* NaBePO₄ in P2₁/c, monoclinic: r2SCAN, of the electrons alone, at long wavelengths birefringence magnitude 0.012, index of refraction (n) 1.536 [lab value: NaBePO4 (beryllonite, P21/c): size of the birefringence 0.009 (single crystal, at 589 nm), refractive index 1.55 (at 589 nm, mean over polarisations)]
* CaZnB2 in R3m: isotropic Eliashberg theory in PBEsol isotropic Eliashberg Tc 2.0 K
* rhombohedral CrCl₃: r2SCAN+rVV10 (remark: the magnetic order is undecided) magnetic moment 0.75 Bohr magnetons per atom [lab value: saturation moment per atom 0.72 μB (in a saturating field, magnetometry)]
* Ti₂Te₃ in R3m, rhombohedral: r2SCAN+D4 mass density 6.01 g/cm³, density of states at the Fermi level 0.373 per eV per atom
* ZnTiSb₂ in R3m, rhombohedral, free-standing 2D crystal, 1 monolayer: PET-OMat-S+D3(BJ) (machine-learned potential) cleavage energy 0.61 J m-2
* β-NaN₃: LDA CBM effective mass 1.36 m_e
* TaMoW₂ in P4/mmm, tetragonal: PBEsol heat of formation -0.08 eV/atom
* chalcopyrite AgGaS₂: PBE magnetic moment 0.00 Bohr magnetons per atom
* CaCl2 in Pbcn: a symmetry test for polarity (on r2SCAN+rVV10's structure) ideal switching field 0.0 MV/cm
* CaAl2Si2-type BaMg2As2 in P-3m1: LDA V/N 25.8 Å³ per atom
* ordered In₀.₇₅Al₀.₂₅P in P3m1, trigonal, fixed Ga₃AlP₄ cell: HSE06 theoretical Eg 1.79 eV [lab value: In0.75Al0.25P (alloy, P63mc): band gap 2.05 eV (nanostructure, 300 K, cathodoluminescence)]
* TlAuSe in Cmcm, orthorhombic: HSE06 theoretical Eg 1.03 eV
* MnHfCl₆ in R3̄, rhombohedral: r2SCAN+U+rVV10 magnetic moment 0.00 Bohr magnetons per atom
* KCaF₃ in R3c, rhombohedral: DD-r2SCANH theoretical Eg 12.64 eV [lab value: KCaF3 (Pnma): band gap 10.86 eV]
* Ba₂LaTaO₆ in R3̄, rhombohedral: r2SCAN mass density 7.08 g/cm³, energy relative to competing phases -31 meV/atom, cohesion energy 6.68 eV/atom
* HgGaF₄ in P1̄, triclinic: r2SCAN theoretical smallest valence-to-conduction band separation at the same k-point 3.31 eV